r²SCAN predicts that V6Mo5Ir [Immm] has a plasma frequency of 5.74 eV, a Fermi velocity vF (rms) of 5.86 ×10⁵ m/s, a resistivity–mean free path product (ρλ) of 9.26 ×10⁻¹⁶ Ω m², an ωp,min of 5.51 eV, a Drude plasma energy (maximum over directions) of 5.94 eV and a ρλ product along the best axis of 8.90 ×10⁻¹⁶ Ω m².

PBEsol gives monoclinic Ca1 Fe1 O1 S1 [P2_1] (+1.2% equibiaxial strain in (100)) a V/N of 16.9 Å³/atom. In the lab, unstrained Ca1 Fe1 O1 S1 (P63mc) shows a volume of 17.29 Å³/atom (293 K, diffraction).

PBEsol gives tetragonal Al2 Au2 Ba1 [P4/nmm] (P = 0.5 GPa) a 589 nm reflectivity of 65.94 %, an index of refraction n for 589 nm light of 1.938, an extinction coefficient κ (λ = 589 nm) of 3.759, an index of refraction n for 193 nm light of 0.948 and an extinction coefficient κ (λ = 193 nm) of 1.846.

r2SCAN+U predicts that monoclinic Ag2 F8 Mn1 Pb1 [P2/m] has a ΔE_hull of 46 meV per atom, a mass density of 5.96 g/cm3 and a ΔEf with SOC of -2.064 eV atom⁻¹.

HSE06 gives BaMgAsF [P4/nmm] a V/N of 23.3 Å³/atom.

r2SCAN+rVV10 predicts that non-crystalline Sn–Sb–Te (15 at.% Sn, 20 at.% Sb and 65 at.% Te) (remark: a learned potential made the glass) has a ρ of 5.965 g/cm3, an E of 22.8 GPa, a mean coordination number (MCN) of 2.86, a mean bond distance of 2.944 Å and a ΔEf of -0.0418 eV atom⁻¹.

r2SCAN+rVV10 with HSE06 band edges predicts that Ta on W's site in 3R-WS2 [R3m] (in the growth that favours it most) has a defect formation energy ΔHD,q (q = 0, EF = EV) of 0.02 eV and a defect formation energy ΔHD,q (q = -1, EF = EV) of 0.11 eV.

r2SCAN+U gives a neutral Y vacancy in tetragonal Ba1 Mn2 O5 Y1 [P4/mmm] (Y-rich limit) a defect formation energy of 8.32 eV.

r2SCAN0 predicts that orthorhombic Ca8 La2 O9 Sm1 [Cmmm] (remark: 4f moments left out) has a net magnetization of 0.09 μB/atom.

r²SCAN gives monoclinic Ba1 Fe2 S3 [Pm] an electron mass in a direction 11° away from the perpendicular to the b–c plane of 15 m0, an effective mass mn* for electrons 11° away from the c axis of 24 m0 and an electron effective mass me* along the b direction of 28 m0.

SevenNet-l3i5 (machine-learned potential) predicts that hexagonal Al3 Ir2 Pd1 Zr3 [P-62m] has an arithmetic mean of the Voigt and Reuss shear moduli of 25.88 GPa, a polycrystalline Young's modulus (Hill) of 73.52 GPa, a single-crystal elastic constant C11 of 219.4 GPa, a single-crystal elastic constant C12 of 154.5 GPa, a single-crystal elastic constant C13 of 146.2 GPa and a single-crystal elastic constant C33 of 144.3 GPa.

r²SCAN predicts that a neutral Sc vacancy in tetragonal Mg1 Pd5 Sc4 [P4/mmm] (at (0, 0, 0.4), Wyckoff 2g, in the Sc-rich regime) has a defect formation energy of 2.18 eV.